| formula | space group | case | functional | remark | result | experiment |
|---|---|---|---|---|---|---|
| Sr2Nb2O7(010)/HgCdTe2(100) [zincblende (110)] heterointerface | - | - | r2SCAN+rVV10 with HSE06 band edges | - | VBO (Sr2Nb2O7 − HgCdTe2) -2.36 eV; CBO (Sr2Nb2O7 − HgCdTe2) 1.26 eV | - |
| tetragonal AgMoHf2 | #123 | - | r2SCAN | - | interband ε2 at 3 eV 17; interband ε2 at 5 eV 11 | - |
| 3C-AlN | - | - | PBEsol | - | V/N 10.5 Å³ per atom | AlN (P63mc): volume = 10.43 Å³/atom (diffraction) |
| monoclinic C8H10Cu2F4N4O2 | #14 | - | r2SCAN+rVV10 | - | separation of the two highest valence bands in the VBM spin channel 0.19 eV | - |
| tetragonal Ni31Fe | #139 | - | r2SCAN | - | crystallographic density Dx 9.22 g/cm³; energy above the convex hull of competing phases 6 meV atom⁻¹; cohesive energy 4.66 eV atom⁻¹; density of states at the Fermi energy 1.15 per eV per atom | - |
| Ag2CdO4 | I41/a | interstitial O | r2SCAN with HSE06 band edges | - | ZPL energy for electron capture by the +1 charge state 1.26 eV; lattice relaxation energy for electron capture by the +1 charge state 0.47 eV; ⟨ħω⟩ (e⁻ capture, initial q = +1) 49 meV; classical nonradiative multiphonon (NMP) barrier for electron capture in charge state +1 0.32 eV; peak photon energy emitted if electron capture by the +1 charge state is radiative 0.78 eV; emission bandwidth at 300 K for electron capture by a center of charge +1 0.42 eV | - |
| CaPd2SiP | I4mm | - | LAK | - | mean density of states in a window of roughly ±0.2 eV centred on EF 0.406 states/eV per atom | - |
| rhombohedral BaPdP2O8 | #148 | - | r2SCAN | - | energy separation between the two highest valence bands 0.08 eV | - |
| cubic Pd6YNaO8 | #200 | - | r2SCAN | - | ΔHf -1.27 eV atom⁻¹ | - |
| orthorhombic InP5 | #26 | - | HSE06 | - | calculated bandgap energy 0.91 eV | - |
| tetragonal AgCsF3 | #140 | - | r2SCAN | - | conduction-band effective mass parallel to the ab plane 4.7 m_e; electron effective mass me* along the c direction 0.26 m_e | - |
| orthorhombic AuAg3La2 | #25 | - | r2SCAN | - | lanthanum 5d density of states at the Fermi energy per eV per lanthanum atom 1.33; lanthanum 4f density of states at the Fermi energy per eV per lanthanum atom 0.16; silver 4d density of states at the Fermi energy per eV per silver atom 0.039; gold 5d density of states at the Fermi energy per eV per gold atom 0.059 | - |
| orthorhombic PdZrGe | #62 | - | r2SCAN | - | L* 76; CIELAB a* 1; color parameter b* 2; C*ab 2 | - |
| orthorhombic CuCs3TeS9 | #64 | - | r2SCAN+rVV10 | - | Vzz at the Cu nucleus 2.08 ×10²¹ V/m²; (Vxx − Vyy)/Vzz at the Cu site 0.23; size of the Cu NMR quadrupolar coupling CQ 11.1 MHz; position of the highest-frequency peak in the copper NQR spectrum 5.58 MHz; Vzz at the Te nucleus -39.1 ×10²¹ V/m²; (Vxx − Vyy)/Vzz at the Te site 0.25 | - |
| triclinic V2O5 | #1 | - | r2SCAN+rVV10 | - | energy above the ground-state hull 105 meV atom⁻¹; cohesive energy 5.85 eV atom⁻¹; crystallographic density Dx 3.28 g/cm³ | V2O5 (orthorhombic, Pmmn): cohesive energy = 3802 kJ/mol (atomization energy at 0 K); V2O5 (shcherbinaite, Pmmn): density = 3.36 g/cm³ (synthetic) |
| Sr2V3O8 | C2/m | - | HSE06 | - | largest absolute integrated magnetization in any V atomic sphere 0.80 μB | - |
| monoclinic Ba4O3F2 | #12 | for T = 300 K | r2SCAN | - | κph ∥ a 1.4 W/m-K; LTC along the b-axis 2.1 W/m-K; LTC along the c-axis 1.4 W/m-K | - |
| monoclinic C2H8IN | #12 | - | HSE06+D3(BJ) | - | calculated bandgap energy 5.62 eV | - |
| cubic NbYSr2O6 | #201 | - | r2SCAN shifted to the HSE06 gap | - | E_onset (direct absorption, α = 10/μm) 5.19 eV; direct optical absorption coefficient α at λ = 589 nm 0.00 per μm; η_max of an ideal 0.5 μm thick solar cell (direct transitions only) 0.0 % | - |
| ZrTiAgIn | P4mm | - | MACE-MPA-0 (machine-learned potential) | - | ΔHf -0.10 eV atom⁻¹ | - |
| tetragonal Ba3Si4 | #136 | - | r2SCAN+SOC | The undoped crystal's own electrons and holes change the coefficient by 10 μV/K or more up to 10¹⁹ per cm³ at 300 K, up to 10²⁰ at 600 K and up to 10²¹ at 900 K, and the second set's often at heavier doping and lower temperature too. Those values, of which some even have their sign reversed, hang on the gap, and on giving electrons and holes the same relaxation time. r2SCAN usually makes a gap too narrow. HSE06 gives these bands a gap of 0.33 eV | intrinsic a-axis thermopower at 300 K -46 μV/K; intrinsic a-axis thermopower at 600 K -96 μV/K; intrinsic a-axis thermopower at 900 K -140 μV/K; intrinsic Scc(300 K) -182 μV/K; intrinsic Scc(600 K) -88 μV/K; intrinsic Scc(900 K) -88 μV/K | - |
| LaYRh2B2N2 | P4mm | - | r2SCAN | - | L* 70; CIELAB a* 0.00; color parameter b* 2; C*ab 2 | - |
| monoclinic Zn8Ru3Y3 | #12 | Ru-site Au (Au_Ru) (8-fold site), site fraction 1/6 | PBEsol | - | mean density of states in a window of roughly ±0.4 eV centred on EF 0.637 states/eV per atom | - |
| monoclinic ScLiRbBr5 | #15 | - | r2SCAN+rVV10 shifted to the HSE06 gap | - | E_onset (direct absorption, α = 1/μm) 4.43 eV; calculated onset–gap separation (E_onset − E_gap) 0.15 eV; E_onset (direct absorption, α = 10/μm) 4.64 eV; direct optical absorption coefficient α at λ = 589 nm 0.00 per μm; η_max of an ideal 0.5 μm thick solar cell (direct transitions only) 0.0 % | - |
| SrMgNi2In4 | Amm2 | - | r2SCAN | - | L* 79; CIELAB a* 1; color parameter b* 0.00; C*ab 1 | - |
| hexagonal Al6ZrTi2 | #191 | - | r2SCAN | - | V/N 16.6 Å³ per atom | - |
| rhombohedral Sc8GeTe4Se3 | #166 | - | r2SCAN | - | ħω_p 3.01 eV; Fermi-surface rms average of vF 3.90 ×10⁵ m/s; interconnect figure of merit ρλ 22.8 ×10⁻¹⁶ Ω m²; ωp,min 2.19 eV; maximum plasma frequency 3.34 eV; resistivity scaling figure of merit ρλ for the best axis 18.7 ×10⁻¹⁶ Ω m² | - |
| rhombohedral Ga2Zn15Y2 | #166 | - | r2SCAN | - | rigidity modulus 62.8 GPa; elastic modulus (E) 154 GPa; Poisson's ratio 0.22; crystallographic density Dx 7.24 g/cm³; bulk modulus 92.7 GPa; universal elastic anisotropy (AU) 0.04 | - |
| orthorhombic PuAgBa2S5 | #36 | - | r2SCAN+rVV10 | - | distance between the nearest silver and sulfur atoms 2.42 Å; distance between the nearest plutonium and sulfur atoms 2.62 Å; distance between the nearest barium and sulfur atoms 3.08 Å | - |
| monoclinic Hg4I | #12 | - | r2SCAN+rVV10 | - | unscreened Drude plasma frequency ħω_p 3.37 eV; minimum unscreened plasma energy over polarizations 2.53 eV; lowest plasmon excitation energy 7.25 eV; αs (opaque sample) 56 %; daylight transmittance of a 10 nm film 31 %; spectral width of the hyperbolic regime 0.00 eV | - |
| Ag2CdGeTe4 | I-4 | - | HSE06+SOC | - | undoped thermopower S at 600 K with relaxation time inversely proportional to the DOS -507 μV/K; undoped thermopower S at 900 K with relaxation time inversely proportional to the DOS -329 μV/K | - |
| Ca2MgPt4Ge3 | P-4m2 | - | r2SCAN | - | L* 79; CIELAB a* -1; color parameter b* 15; C*ab 15 | - |